DFT results

Calculations on IrCaAs [P213] with DFT (r2SCAN) yield a volume of 21.6 Å3/atom. Calculations on VNbC [P3m1] with DFT (r2SCAN) yield a volume of 12.5 Å3/atom. In the lab, SnPtSc (P-62c) shows a volume of 19.13 Å³/atom (diffraction). With DFT (r2SCAN), we obtain for SnPtSc [Pnma] a volume of 19.9 Å3/atom. With PET-OMat-S (machine-learned potential), we obtain for LiAsCr4O8 [I-4m2] (remark: doubtful) a volume of 11.2 Å3/atom. Experimentally, SiI3 (R-3) has a volume of 40.90 Å³/atom (173 K, diffraction). With HSE06+D3, we obtain for SiI3 (hexaiododisilane) [R-3] a volume of 38.9 Å3/atom. Experiment gives KAuTe (P63/mmc) a volume of 30.36 Å³/atom (diffraction). With r²SCAN+rVV10, we obtain for KAuTe [Pmma] a volume of 32.8 Å3/atom. Calculations on TiBr2Cl [Cmcm] with r²SCAN+U+rVV10 yield a volume of 27.9 Å3/atom. In the lab, Cd2Ba3As4 (C2/m) shows a volume of 29.56 Å³/atom (296 K, diffraction). Calculations on Cd2Ba3As4 [C2/m] with r²SCAN+rVV10 yield a volume of 29.5 Å3/atom. Calculations on MoCrTl3Cl9 [R3m] with DFT (r2SCAN) yield a volume of 26.5 Å3/atom. Measurements on GaCsTe2 (C2/c) find a volume of 38.40 Å³/atom (diffraction). Calculations on GaCsTe2 [I-4m2] with DFT (r2SCAN) yield a volume of 36.9 Å3/atom. Calculations on AgK2AsCl6 [Fm-3m] with hybrid DFT (HSE06) yield a volume of 27.7 Å3/atom. Calculations on AgLuTe2 [P3m1] with r²SCAN+rVV10 yield a volume of 30.6 Å3/atom.